We ran r2SCAN+rVV10 on Cs4Y3NpSe8 (space group R-3m) and found that its computed band gap is 0.87 eV. We ran HSE06 on SiC2N4 (space group Pn-3m) (+2.4% biaxial strain in the (111) plane) and found that its absorption edge at α = 10 μm⁻¹ is 5.757 eV, its reflectance at 589 nm is 5.482 %, its refractive index at 589 nm is 1.611, its imaginary part of the refractive index at 589 nm is 0.000, its refractive index at 193 nm is 2.339 and its imaginary part of the refractive index at 193 nm is 1.140. We ran r2SCAN on the 193Ir Mössbauer spectrum of PaCo2Ir (space group P4/mmm) and found that its chemical isomer shift of Ir relative to iridium metal is 1.46 mm/s. We ran HSE06 on C23H32N4 (space group P1) and found that its computed band gap is 3.24 eV. We ran r2SCAN + spin-orbit coupling on RhPTe (space group P2_13) and found that its SOC-corrected r2SCAN band gap is 0.80 eV. When Ni2PtSi2 (space group P4/mbm) is calculated with r2SCAN, the optical dielectric constant (real part, 633 nm) is 7.8 and the optical dielectric constant (imaginary part, 633 nm) is 19. When Y2ScAu (space group Imm2) is calculated with r2SCAN, the spectral extent of optical hyperbolicity is 0.00 eV and the ⟨ε_2^inter⟩ (800–2500 nm) is 35. When Mn2Am3Sb3O14 (space group R-3m) is calculated with HSE06, the computed E_g^dir is 2.23 eV. When the (01-18) surface of Mg2AlB4O (space group R-3m) is calculated with r2SCAN, the work function is 3.80 eV. We ran r2SCAN on Mo3Pd5 (space group Pmm2) and found that its enthalpy of formation is 0.00 eV atom⁻¹. We ran r2SCAN+rVV10 on the (130) surface of Ba2MgAs2 (space group Cmc21) (ending in Ba over Mg) and found that its E_surf is 0.68 J/m2. When KMnO2 (space group P21/m) is calculated with r2SCAN+U, the m_e*[010] is 0.79 m_e, the electron effective mass m* along a direction tilted 16° from the reciprocal axis a* is 5.7 m_e and the electron m* at 16° relative to the c axis is 22 m_e. We ran HSE06 + spin-orbit coupling on hafnium pentatelluride (space group Cmcm) and found that its σ_cc/τ at zero doping and T = 300 K is 0.79 ×10¹⁸ per Ω m s, its σ_cc/τ at zero doping and T = 600 K is 5.7 ×10¹⁸ per Ω m s and its σ_cc/τ at zero doping and T = 900 K is 15 ×10¹⁸ per Ω m s. When Y2ZrIr2In3 (space group Amm2) is calculated with r2SCAN, the DOS at the Fermi level is 0.53 per eV per atom. We ran SevenNet-l3i5 (machine-learned potential) on CaPd3B (space group P4mm) and found that its lowest zone-center optical phonon frequency (negative if imaginary) is 91.97 cm⁻¹. We ran r2SCAN-L on L12 zirconium trialuminide (space group Pm-3m) and found that its enthalpy of formation is -0.49 eV atom⁻¹. As measured, ZrAl3 (I4/mmm) has a formation enthalpy of -196 kJ/mol, or -0.5079 eV/atom (Knudsen effusion).